formula & space group & experiment & functional & result \\
\hline
sodium metathioborate (NaBS2) & R-3c & volume = 20.65 Å³/atom (diffraction) & r2SCAN+rVV10 & volume 19.9 Å³/atom \\
C49-TiSi2 on Si(111), with segregated Y & - & - & DFT (r2SCAN) & interface energy 0.91 J/m² \\
Cs5PtAs2 & P63/mmc & - & r2SCAN+rVV10 & sizes of spin moments (with spin-orbit coupling, Pt) 0.27 μB; net spin moment (with spin-orbit coupling) 0.93 μB per formula unit \\
Ba3LaAg4 & Pm & - & DFT (r2SCAN) & shear modulus 9.6 GPa; Young's modulus 25.7 GPa; Poisson ratio 0.34; density 6.01 g/cm³; hydrostatic bulk modulus 26.3 GPa; universal anisotropy index 1.2 \\